compound	symmetry	case	method	remark	result	expt.
CaCuO2	P4/mmm	Te substituting for Cu, 1 in 8	DFT (PBEsol)	-	energy of substitution 0.6 eV	-
Na2Li2SrP2	R-3m	(11-20) surface, 6.6 Å film	HSE06 hybrid DFT	-	E_vac − E_VBM 3.8 eV	-
ZrPdAl	P6_3/mmc	-	r2SCAN meta-GGA	-	DOS(E_F) 0.54 per eV per atom	-
Ta4Mn3Ru	Pmmm	-	r2SCAN meta-GGA	-	C11 491 GPa; C12 148 GPa; C13 144 GPa; C22 424 GPa; C23 211 GPa; C33 421 GPa	-
La2Ta2O5Se2	I4/mmm	-	r2SCAN meta-GGA	-	ρ × λ (worst axis) 165 ×10⁻¹⁶ Ω m²; spin polarisation of the current 41 %	-
Y3BiO3	C2/m	-	r2SCAN with spin–orbit coupling	The undoped crystal's own electrons and holes change the coefficient by 10 μV/K or more up to 10¹⁹ per cm³ at 600 K and up to 10¹⁹ at 900 K, and the second set's often at heavier doping and lower temperature too. Those values hang on the gap, and on giving electrons and holes the same relaxation time. r2SCAN usually makes a gap too narrow. HSE06 gives these bands a gap of 0.70 eV	σ_3/τ (undoped, 300 K) 0.00018 ×10¹⁸ per Ω m s; σ_3/τ (undoped, 600 K) 0.033 ×10¹⁸ per Ω m s; σ_3/τ (undoped, 900 K) 0.20 ×10¹⁸ per Ω m s	-
C14H8O3	C2/c	-	r2SCAN+rVV10	-	b-axis electron effective mass 2.0 m_e; m_e* (13° from [100]) 2.8 m_e; electron m* at 13° relative to the a–b plane normal 3.8 m_e	-
AgAuTe4	P2/c	-	rVV10	-	V/N 30 Å3/atom	volume = 27.76 Å³/atom (diffraction)
cubic KTaO3	-	[001]–[110] shear strain: +2.4%	rev-vdW-DF2	-	frequency of the lowest Γ-point optical mode (negative values denote imaginary frequencies) 70.86 1/cm	-
C12H17NO6	P2_1	-	r2SCAN+rVV10	-	distance between the nearest hydrogen and oxygen atoms 0.97 angstrom; distance between the nearest hydrogen and nitrogen atoms 1.03 angstrom; distance between the nearest carbon and hydrogen atoms 1.08 angstrom; distance between the nearest carbon and oxygen atoms 1.22 angstrom; first-neighbor distance r(C–C) 1.39 angstrom	-
Heusler Ru2MnGa	-	-	DFT (PBEsol)	-	heat of formation -0.2 eV atom⁻¹	-
Y4RuAs3	Pm-3m	-	r2SCAN meta-GGA	-	maximum local magnetic moment 0.92 Bohr magnetons; magnetic polarization J 0.06 T; magnitude of the spin polarization at the Fermi level 99 %; magnetic energy difference ΔE = E_other − E_FM (lowest-energy other order) 14 meV per magnetic atom	-
ZnGa3ON3	P1	C on N's site, site 1a at 0.49 0.5 0.19	r2SCAN with HSE06 band edges	-	emission linewidth at 300 K for electron capture by the 0 charge state 0.33 eV	-
Ca2Cu3Ge	P6_3/mmc	neutral germanium monovacancy, 36-atom supercell, referenced to the pure elements	DFT-LDA	doubtful: it includes the strain energy of another functional's geometry	E_form 3.1 eV	-
La8SiSe4S3	R-3m	-	HSE06 hybrid DFT	-	calculated bandgap energy 0.0 eV	-
La2AcPuO8	P2/m	-	r2SCAN meta-GGA	-	N_v at 300 K 9.7e+19 cm^-3; separation of the two highest valence bands in the VBM spin channel 0.17 eV; energy spacing ΔE between the α- and β-spin valence-band tops 0.06 eV	-